Calculated properties

With LDA, we obtain for B₅N₃As₂ in No. 44 a density of electronic states g(E) within roughly 0.2 eV on either side of the Fermi level of 0.042 states/eV per atom.

With OFR2, we obtain for ZrPd₃Au₂ in No. 65 ((001) biaxial strain, ε = +2%) a density of electronic states g(E) within roughly 0.2 eV on either side of the Fermi level of 0.336 states/eV per atom, an E_strained − E_unstrained of 7.621 meV/atom and a mean in-plane stress (negative in compression) of 3.683 GPa.

Calculations on Heusler Co₂MnGa in No. 225 with r2SCAN yield a density of electronic states g(E) within roughly 0.2 eV on either side of the Fermi level of 0.673 states/eV per atom, an avg. Fermi velocity vF of 2.281 10⁵ m/s, a spin polarization near the Fermi level of 15.89 %, a G_VRH of 100.5 GPa, a polycrystalline Young's modulus (Hill) of 255.3 GPa and an elastic constant C11 of 254.8 GPa.

With HSE06, we obtain for Mg₆MnAs₂ in No. 189 (+0.75% axial strain in the [0001] direction) a density of electronic states g(E) within roughly 0.2 eV on either side of the Fermi level of 0.216 states/eV per atom, a spin polarization near the Fermi level of -78.21 % and a largest on-site spin moment of 4.256 μ_B.

With PBEsol, we obtain for VW2B2 in P4/mbm a density of electronic states g(E) within roughly 0.2 eV on either side of the Fermi level of 0.482 states/eV per atom, a G_VRH of 222.6 GPa, a polycrystalline Young's modulus (Hill) of 546.6 GPa, an elastic constant C11 of 628.9 GPa, an elastic constant C12 of 161.8 GPa and an elastic constant C13 of 208.9 GPa.

With PBEsol, we obtain for a (101)-oriented Hf₄VGa₃ surface in No. 140 (11.6-Å-thick slab) a density of electronic states g(E) within roughly 0.2 eV on either side of the Fermi level of 1.048 states/eV per atom.

Calculations on TaNiGe in No. 189 with TPSS yield a density of electronic states g(E) within roughly 0.2 eV on either side of the Fermi level of 0.722 states/eV per atom.

With HSE06, we obtain for LaAuZn2Si in Imm2 a density of electronic states g(E) within roughly 0.2 eV on either side of the Fermi level of 0.278 states/eV per atom.

Calculations on SrScS₂ in No. 166 (lattice parameters set to CaScS₂ values) with PBEsol yield a density of electronic states g(E) within roughly 0.2 eV on either side of the Fermi level of 0.373 states/eV per atom, an avg. Fermi velocity vF of 5.845 10⁵ m/s, a G_VRH of 60.55 GPa, a polycrystalline Young's modulus (Hill) of 153.8 GPa, an elastic constant C11 of 181.2 GPa and an elastic constant C12 of 56.13 GPa.

With vdW-DF3-opt1, we obtain for WRu₃Al₂ in No. 123 ((100) biaxial strain, ε∥ = +2%, ε⊥ = 0) a density of electronic states g(E) within roughly 0.2 eV on either side of the Fermi level of 0.542 states/eV per atom.

With GAM, we obtain for a (100)-oriented slab of Au₂Cu₈Si (around 13 Å in thickness, indices relative to the ordered structure's axes, outermost Au exchanged for Pt) (remark: doubtful) a density of electronic states g(E) within roughly 0.2 eV on either side of the Fermi level of 0.259 states/eV per atom.

Calculations on niggliite (PtSn) ((112̄0) biaxial strain, ε = -0.8%) with PBEsol yield a density of electronic states g(E) within roughly 0.2 eV on either side of the Fermi level of 0.360 states/eV per atom, an avg. Fermi velocity vF of 9.935 10⁵ m/s, an E_strained − E_unstrained of 1.724 meV/atom and a mean in-plane stress (negative in compression) of -1.663 GPa.

With PBEsol, we obtain for CoNi₄Al₅ in No. 156 a density of electronic states g(E) within roughly 0.2 eV on either side of the Fermi level of 0.695 states/eV per atom, a spin polarization near the Fermi level of -21.80 % and a largest on-site spin moment of 1.105 μ_B.

With r2SCAN, we obtain for MgZnSn in No. 194 (lattice parameters set to MgZnGe values) a density of electronic states g(E) within roughly 0.2 eV on either side of the Fermi level of 0.184 states/eV per atom.

With HISS, we obtain for TaW3Mo3Al in R3 (on the lattice of TaNb3Mo3Al) a density of electronic states g(E) within roughly 0.2 eV on either side of the Fermi level of 0.732 states/eV per atom.

With HSE06, we obtain for manganese aluminum boride MAB phase (-1% axial strain in the [001] direction) a density of electronic states g(E) within roughly 0.2 eV on either side of the Fermi level of 0.101 states/eV per atom, a spin polarization near the Fermi level of 99.22 %, a largest on-site spin moment of 0.621 μ_B, an E_strained − E_unstrained of 1.548 meV/atom and a σ_uniaxial (tensile > 0) of -5.737 GPa. When unstrained Mn2AlB2 (Cmmm) is measured, the ordered moment is 0.71 μB (for Mn, 1.6 K, neutron powder diffraction).

With rVV10, we obtain for WRe₂S₅Te in No. 156 a density of electronic states g(E) within roughly 0.2 eV on either side of the Fermi level of 0.526 states/eV per atom, a spin polarization near the Fermi level of 16.78 %, a G_VRH of 23.44 GPa, a polycrystalline Young's modulus (Hill) of 61.08 GPa, an elastic constant C11 of 134.2 GPa and an elastic constant C12 of 56.72 GPa.

With HSE06, we obtain for the (100) surface of SrMg2InGe in I4mm (4.5 Å film) a density of electronic states g(E) within roughly 0.2 eV on either side of the Fermi level of 0.454 states/eV per atom.

With PBEsol+D3(BJ), we obtain for LaCuAuGa2 in I-4m2 a density of electronic states g(E) within roughly 0.2 eV on either side of the Fermi level of 0.577 states/eV per atom.

With HSE06, we obtain for Mg₄NbO₅ in No. 87 a density of electronic states g(E) within roughly 0.2 eV on either side of the Fermi level of 0.191 states/eV per atom.

Calculations on TiGaSi in No. 63 with PBEsol yield a density of electronic states g(E) within roughly 0.2 eV on either side of the Fermi level of 0.510 states/eV per atom, a G_VRH of 92.25 GPa, a polycrystalline Young's modulus (Hill) of 223.4 GPa, a free-carrier plasma energy averaged over all directions of 4.397 eV, a direction-averaged ρλ of 13.02 10⁻¹⁶ Ω m² and a ν_VRH of 0.211.

Calculations on Fe₃Co₄Si in No. 139 with optB86b-vdW yield a density of electronic states g(E) within roughly 0.2 eV on either side of the Fermi level of 0.822 states/eV per atom, a spin polarization near the Fermi level of -50.94 % and a largest on-site spin moment of 2.649 μ_B.

Calculations on MnFe₂Zn₄ in No. 166 with GAM yield a density of electronic states g(E) within roughly 0.2 eV on either side of the Fermi level of 0.869 states/eV per atom, a spin polarization near the Fermi level of -67.54 % and a largest on-site spin moment of 3.571 μ_B.

Calculations on Hf₂TaSe₆ in No. 148 ((0001) biaxial strain, ε∥ = +1.6%, ε⊥ = 0) with r2SCAN+D3(BJ) yield a density of electronic states g(E) within roughly 0.2 eV on either side of the Fermi level of 0.452 states/eV per atom, an E_strained − E_unstrained of 5.779 meV/atom and a mean in-plane stress (negative in compression) of 2.394 GPa.